Boltzmann equation in PET-MAD, on a structure that the potential relaxed and DFT didn't, with S's mass set to 65.4 predicts that SZn (F$\bar{4}$3m, No. 216) (temperature: 300, grain: 20, mass of: S, mass: 65.4) has a coherence fraction κ$_{C}$/κ$_{L}$ at 300 K (MLIP, BTE, one element's mass changed) of 1.11 %, a 4ph share of the total scattering rate of heat-carrying phonons at 300 K (phonon BTE with an ML potential, mass substitution on one element) of 13.4 %, a mean free path above which phonons carry half of the heat at 300 K (Boltzmann transport equation, machine-learned potential, altered mass for one element) of 108.6 nm, a κ$_{L}$ along a at 300 K (MLIP + BTE, one element's mass changed) of 25.18 W/mK, a κ$_{ph}$,b (300 K, BTE with an ML potential, modified mass for one atomic species) of 25.18 W/mK and a c-axis κ$_{L}$ at 300 K (MLIP, phonon BTE, one element's mass modified) of 25.18 W/mK. r2SCAN+U predicts that CoAlW2O8 (P-1) (remark: without LO-TO splitting) has a highest Γ-point phonon frequency of 888 cm-1. r2SCAN meta-GGA predicts that CaHfO$_{8}$P$_{2}$ (Pnma, No. 62) has an electron occupation of the 5d subshell per hafnium atom of 1.7, a centre of gravity of the occupied Hf 5d states with respect to the top of the valence band of -3.95 eV, an electron occupation of the 3p subshell per phosphorus atom of 1.0, a centre of gravity of the occupied P 3p states with respect to the top of the valence band of -4.98 eV, an electron occupation of the 2p subshell per oxygen atom of 5.0 and a centre of gravity of the occupied O 2p states with respect to the top of the valence band of -2.67 eV. HSE06 hybrid DFT predicts that CsClO3 (R3m) has an ε$_{∞}$ of 2.38, an optical index n of 1.54, a refractive index anisotropy (Δn) of 0.100, a R (below E$_{g}$) of 0.046 and an electronic polarizability of 7.39 Å³ per formula unit. As measured, it has a refractive index of 1.587 (powder, at 589 nm, in the basal plane, grain immersion in white light). PBEsol+D3(BJ) predicts that K3Au3P2 (R-3m) has a conduction-band effective mass of 0.15 m₀. r2SCAN + SOC gives Al$_{3}$Fe (P4$_{2}$/mnm, No. 136) (remark: The undoped crystal's own electrons and holes change the coefficient by 10 μV/K or more up to 10¹⁸ per cm³ at 300 K, up to 10¹⁹ at 600 K and up to 10²⁰ at 900 K, and the second set's often at heavier doping and lower temperature too. Those values hang on the gap, and on giving electrons and holes the same relaxation time. HSE06 gives these bands a gap of 0.65 eV) a Seebeck coefficient S (undoped, DOS scattering, 300 K) of 348 μV/K, a Seebeck coefficient S (undoped, DOS scattering, 600 K) of 224 μV/K and a Seebeck coefficient S (undoped, DOS scattering, 900 K) of 166 μV/K. DD-r2SCANH with spin-orbit coupling gives O$_{4}$S$_{3}$Y$_{4}$ (Amm2, No. 38) a calculated electronic band gap of 3.58 eV. AM05 predicts that Ga$_{2}$MgSb$_{4}$Si (I$\bar{4}$2m, No. 121) (remark: doubtful: the gap is so narrow that the bands may be inverted) has a conduction-band effective mass of 0.03 m₀. r2SCAN meta-GGA predicts that the (100) surface plane of Nb$_{7}$Ti (I4/mmm, No. 139) has a surface energy per unit area of 2.17 J/m². r2SCAN meta-GGA gives Al$_{2}$BaPt$_{2}$ (P2$_{1}$/c, No. 14) an average Ba Bader charge of 1.34 e, an average Pt Bader charge of -2.48 e and an average Al Bader charge of 1.81 e. r2SCAN+rVV10 gives Cs3Ce2AcSe6 (C2/m) a formation energy relative to the convex hull of 3 meV/atom, an atomisation energy per atom of 4.64 eV per atom, a ρ of 5.30 g/cm^3 and a ΔE$_{f}$ with SOC of -2.045 eV per atom. r2SCAN meta-GGA predicts that Sr3In4 (Immm) has a ρ × λ (worst axis) of 79.2 ×10⁻¹⁶ Ω m². r2SCAN meta-GGA gives B$_{2}$C$_{5}$Dy$_{5}$ (P4/ncc, No. 130) a mean Dy Bader volume of 15.5 Å3, a mean B Bader volume of 5.0 Å3 and a mean C Bader volume of 18.0 Å3. r2SCAN + SOC gives Ba$_{2}$HfS$_{4}$ (I4/mmm, No. 139) (remark: The undoped crystal's own electrons and holes change the coefficient by 10 μV/K or more up to 10¹⁸ per cm³ at 900 K, and the second set's often at heavier doping and lower temperature too. Those values hang on the gap, and on giving electrons and holes the same relaxation time. r2SCAN usually makes a gap too narrow. HSE06 gives these bands a gap of 1.62 eV) an intrinsic electrical conductivity in the a direction divided by the relaxation time at 600 K of 0.00031 ×10¹⁸ per Ω m s, an intrinsic electrical conductivity in the a direction divided by the relaxation time at 900 K of 0.023 ×10¹⁸ per Ω m s, an undoped conductivity σ along lattice vector c divided by scattering time τ at 600 K of 6.8e-05 ×10¹⁸ per Ω m s and an undoped conductivity σ along lattice vector c divided by scattering time τ at 900 K of 0.0038 ×10¹⁸ per Ω m s. PET-MAD-S 1.6 (machine-learned potential) predicts that Mo2NbSb (P42/mmc) has a softest optical mode frequency at q = 0 (negative if unstable) of 102.7 cm-1. r2SCAN+U and HSE06 predicts that CaCoO$_{7}$P$_{2}$ (P$\bar{1}$, No. 2) has a static dielectric constant ε$_{0}$ of 8.7. HSE06 hybrid DFT gives AlPt$_{2}$Si$_{2}$ (C2/m, No. 12) a Θ$_{D}$ (elastic) of 314.1 K. rVV10 gives hexagonal MnO$_{3}$Y (P6$_{3}$cm, No. 185) a formation energy per atom of -2.88 eV per atom. r2SCAN meta-GGA gives BaCaSr$_{2}$ (Fm$\bar{3}$m, No. 225) a mean Ba Bader volume of 49.1 Å3, a mean Sr Bader volume of 43.0 Å3 and a mean Ca Bader volume of 80.2 Å3. TM predicts that the (010) surface plane of Ga$_{2}$Hf (Cmmm, No. 65) (12.7 Å film) (remark: doubtful: it includes the strain energy of another functional's geometry) has a surface energy per unit area of 1.72 J/m². r2SCAN meta-GGA gives BaCrTeO6 (C2) an average Ba Bader charge of 1.72 e, an average Cr Bader charge of 2.07 e, an average Te Bader charge of 3.38 e and an average O Bader charge of -1.19 e. r2SCAN meta-GGA predicts that Cu$_{2}$MgTi (Fm$\bar{3}$m, No. 225) has an average Mg Bader charge of 1.57 e, an average Ti Bader charge of 1.26 e and an average Cu Bader charge of -1.41 e. r2SCAN meta-GGA predicts that ScNiSb (P63/mmc) has a Fermi-level DOS projected onto Sc 3d orbitals (per eV per Sc atom) of 0.55, a Fermi-level DOS projected onto Ni 3d orbitals (per eV per Ni atom) of 0.63, a Fermi-level DOS projected onto Sb 5s orbitals (per eV per Sb atom) of 0.006 and a Fermi-level DOS projected onto Sb 5p orbitals (per eV per Sb atom) of 0.29. r2SCAN + SOC predicts that negative charge carriers (e⁻) in high-temperature Ge$_{3}$Ru$_{2}$ (remark: The undoped crystal's own electrons and holes change the coefficient by 10 μV/K or more up to 10¹⁹ per cm³ at 600 K and up to 10²⁰ at 900 K, and the second set's often at heavier doping and lower temperature too. Those values, of which some even have their sign reversed, hang on the gap, and on giving electrons and holes the same relaxation time. HSE06 gives these bands a gap of 0.78 eV) has a highest power factor normalised by the relaxation time at 300 K of 14 ×10¹⁰ W/(m K² s), a highest power factor normalised by the relaxation time at 600 K of 35 ×10¹⁰ W/(m K² s) and a highest power factor normalised by the relaxation time at 900 K of 50 ×10¹⁰ W/(m K² s).